First-principles data

Crystal; Space group; System; Method; Result; measured
Cs2MgGe3Se8; P212121; -; r2SCAN; V/N 33 Å³/atom; volume = 30.95 Å³/atom (293 K, diffraction)
O2Ta; I4_1/amd; -; r2SCAN; "density of states at the Fermi level with spin-orbit coupling 0.21 per eV per atom; cohesive energy with SOC 7.17 eV per atom"; -
Al3.778In0.222C3; R-3m; random alloy; HSE06; theoretical E_gap 2.1 eV; -
AgCu2Zn2; C2/m; -; r2SCAN; "real part of the dielectric constant at a wavelength of 633 nm -17; imaginary permittivity ε″ at 633 nm 3.4"; -
Cl2Lu2Sn; P-3m1; atomically thin sheet, number of layers: 2; rev-vdW-DF2; energy of cleavage 0.2 J m-2; -
AuCuHfIn; F-43m; -; r2SCAN; theoretical E_gap 0.0 eV; -
LiSe; P-1; -; HSE06; theoretical direct band gap 1.947 eV; -
MgSnSi2O6; C2/c; -; r2SCAN; "conduction-band density-of-states effective mass 1.5 m_e; effective conduction band density of states (300 K) 4.4e+19 per cm³; energy separation to the next conduction band 0.33 eV; hole mass 6.8 m_e; effective hole mass for density of states calculations 9.1 m_e; effective density of states in the valence band at 300 K 6.9e+20 per cm³"; -
In2PdSnSr; I4mm; -; r2SCAN; "nearest-neighbour bond length d(Pd–Sn) 2.65 Å; nearest-neighbour bond length d(Pd–In) 2.71 Å; nearest-neighbour bond length d(Sr–Sn) 3.46 Å"; -
SrZr4(PO4)6; R-3; Tb on Sr's site, in the growth that favours it most; r²SCAN with HSE06 band edges; formation energy with the Fermi level at midgap 0.96 eV; -
D019 Fe3Sn; P6_3/mmc; -; r2SCAN; "pressure dependence ∂νi/∂P of the highest-frequency vibration 3.6 cm-1/GPa; mode Grüneisen parameter γ(ω_max) 1.62; min. Grüneisen γ (modes ≥ 50 cm-1) 0.35; bulk modulus 120 GPa"; -
F2OV; P1; -; r²SCAN+U; "V 3d orbital occupancy per atom 2.9; normalized first moment of the occupied V 3d projected density of states about the VBM -3.57 eV; O 2p orbital occupancy per atom 4.6; normalized first moment of the occupied O 2p projected density of states about the VBM -3.56 eV; F 2p orbital occupancy per atom 5.6; normalized first moment of the occupied F 2p projected density of states about the VBM -4.78 eV"; -
BaEuGa4O8; Imm2; -; r2SCAN; ΔEf -2.5 eV per atom; -
GaGe4Ni2Y4; C2/m; -; r2SCAN; "Im ε_inter at ħω = 3 eV 14; Im ε_inter at ħω = 5 eV 8.7"; -
AuEuSb; P6_3/mmc; -; r²SCAN+rVV10; "CIE 1976 lightness 77; CIELAB red-green coordinate a* -2; colour coordinate b* 3; CIELAB chroma C* 4"; -
AgAlGeSe4; I-4; -; r²SCAN+rVV10; electron effective mass m* 0.77 m_e; -
bcc K (100) grown on trigonal SrSb2O6 (10-12); -; -; r²SCAN+rVV10; "closest atomic contact across the interface 2.49 Å; interface dipole barrier -1.76 eV"; -
P42/nmc HfO2(001) on Fm-3m SrO(100), fit 2; -; -; r²SCAN+rVV10; "interfacial work of separation 0.843 J m-2; closest atomic contact across the interface 1.96 Å; interface dipole barrier 1.86 eV"; -
AlAsO6Sr2; Fm-3m; uniaxially strained by +1% along [111]; r2SCAN; "min. optical phonon freq. at Γ (imag. as negative) 124.1 cm-1; average electronic part of the relative permittivity 3.803; isotropically averaged refractive index n(λ → ∞) 1.950; optical birefringence (extraordinary minus ordinary) 0.003"; -
NaScSe2; P-3m1; -; HSE06; theoretical direct band gap 2.999 eV; -
ClF8Rh; P-1; -; r²SCAN+rVV10 shifted to the HSE06 gap; "theoretical absorption onset relative to the band gap 0.03 eV; direct absorption edge (α = 10 μm⁻¹) 3.56 eV; direct absorption coefficient at 589 nm 1.0 per μm; ideal solar cell efficiency for a 0.5 μm thick absorber with direct absorption only 9.0 %"; -
SmSbO4; P21/c; -; r2SCAN; "calculated density 7.16 g/cm^3; signed distance to the hull of all other phases (positive above) -65 meV per atom"; -
Ni2AuSi; P4/mmm; on the lattice of Ni2AuGa; r2SCAN; "average vF 3.369 10⁵ m/s; spin polarisation of the electronic states near the Fermi level 2.92 %; direction-averaged Drude plasma frequency 4.601 eV; ωp (basal plane) 4.728 eV; bulk resistivity × MFP, directional mean 9.504 10⁻¹⁶ Ω m²"; -
K2O6PaPt; Fm-3m; -; r2SCAN; density of states at the Fermi level with spin-orbit coupling 0.37 per eV per atom; -